First-principles data

* Sc3Mn18Sn19 (P6/mmm): DFT (r2SCAN) volume 19.8 Å³/atom
* Mg2Pt3Au3 (Pmmm): DFT (r2SCAN) volume 16.1 Å³/atom
* BaRhSbO6 (P-31c): DFT (PBEsol) volume 15.3 Å³/atom
* TbB4 (P4/mbm): MS2 volume 10.0 Å³/atom [experiment: volume = 10.25 Å³/atom (diffraction)]